Simulation summary

[PBEsol, harmonic] orthorhombic NdZn₂ (Imma): vibrational entropy at 298 K by PBEsol = 124.2 J/(mol K), lowest phonon among the waves that double the cell (negative if imaginary) by PBEsol = 44 cm⁻¹, highest phonon at Γ without the LO shift by PBEsol = 188 cm⁻¹, mean phonon frequency by PBEsol = 117 cm⁻¹, zero-point energy by PBEsol = 21.8 meV per atom, ratio of the lowest phonon gap's upper edge to its lower (1 if there is no gap) by PBEsol = 1
[PET-OMAD, anharmonic (SCPH), at 300 K (on a structure that the potential relaxed and DFT didn't)] orthorhombic Ag₂BaSiTe₄ (I222), temperature: 300: volume at 300 K by SCPH in a learned potential = 31.11 Å³ per atom, vibrational entropy at 300 K by SCPH in a learned potential = 382.4 J/(mol K)
[PBEsol, harmonic] RbCuSe (P63/mmc), element: Cu: ratio of the lowest phonon gap's upper edge to its lower (1 if there is no gap) by PBEsol = 1.2, zero-point energy by PBEsol = 20.9 meV per atom, vibrational entropy at 298 K by PBEsol = 129.9 J/(mol K), harmonic heat capacity at 298 K by PBEsol = 72.6 J/(mol K), mean frequency of Cu's vibrations by PBEsol = 128 cm⁻¹, root-mean-square displacement of Cu along one axis at 298 K by PBEsol = 0.115 Å
[GGA-PBEsol] D019 AlTi₃ (remark: doubtful: differences from other cells or methods may come from unequal k-meshes, smearings or other settings): heat capacity at constant pressure at 300 K = 90.60 J/(mol K), entropy at 298.15 K = 99.92 J/(mol K)
[GGA-PBEsol] B2 ScRu (Pm-3m): mean linear thermal expansion coefficient at 300 K = 8.952 10⁻⁶/K, mean Grüneisen parameter at 300 K = 1.684, heat capacity at constant pressure at 300 K = 48.52 J/(mol K), entropy at 298.15 K = 63.18 J/(mol K)
[LDA] cubic AlAs: mean linear thermal expansion coefficient at 300 K = 3.855 10⁻⁶/K, mean Grüneisen parameter at 300 K = 0.537, heat capacity at constant pressure at 300 K = 44.04 J/(mol K), entropy at 298.15 K = 54.52 J/(mol K); vs measured: linear thermal expansion coefficient 4.28 10⁻⁶/K (300 K, handbook value), Grüneisen parameter 0.66 (high-temperature value, thermal expansion), heat capacity 43.2 J/(mol K) (300 K, handbook value), standard entropy 60.2 J/(mol K) (cubic, 298 K)
[GGA-PBEsol] monoclinic ordered CdTe₀.₅S₀.₅ (Cm): mean Grüneisen parameter at 300 K = 0.385, heat capacity at constant pressure at 300 K = 47.76 J/(mol K), entropy at 298.15 K = 85.30 J/(mol K)
[GGA-PBEsol] orthorhombic AlAs₃GaIn (Imm2): lowest optical phonon at the zone centre (negative if imaginary) = 56.27 cm⁻¹, mean linear thermal expansion coefficient at 300 K = 4.447 10⁻⁶/K, mean Grüneisen parameter at 300 K = 0.556, heat capacity at constant pressure at 300 K = 138.72 J/(mol K), entropy at 298.15 K = 202.14 J/(mol K)
[r2SCAN, quasi-harmonic to first order, at constant pressure, with the electrons' part, if any] orthorhombic Li₂O₅Si₂ (Ccc2): heat capacity at constant pressure at 300 K by r2SCAN = 143.1 J/(mol K); vs measured: heat capacity 144.7 J/(mol K) (powder, 298.15 K, adiabatic calorimetry)
[GGA-PBEsol] orthorhombic B₄MgTi (Pmmm): mean linear thermal expansion coefficient at 300 K = 6.260 10⁻⁶/K, mean Grüneisen parameter at 300 K = 1.294, heat capacity at constant pressure at 300 K = 93.54 J/(mol K), entropy at 298.15 K = 62.64 J/(mol K)
[PBEsol, harmonic, at constant volume] hexagonal F₃LiSn (P6₃mc): harmonic heat capacity at 298 K by PBEsol = 110.0 J/(mol K)
[GGA-PBEsol] clausthalite (PbSe): mean linear thermal expansion coefficient at 300 K = 19.49 10⁻⁶/K, mean Grüneisen parameter at 300 K = 2.198, heat capacity at constant pressure at 300 K = 51.04 J/(mol K), entropy at 298.15 K = 101.44 J/(mol K); vs measured: linear thermal expansion coefficient 19.4 10⁻⁶/K (298 K), Grüneisen parameter 2 (powder, 298 K, thermodynamic), heat capacity 50.61 J/(mol K) (298.15 K), standard entropy 102.5 J/(mol K) (298 K)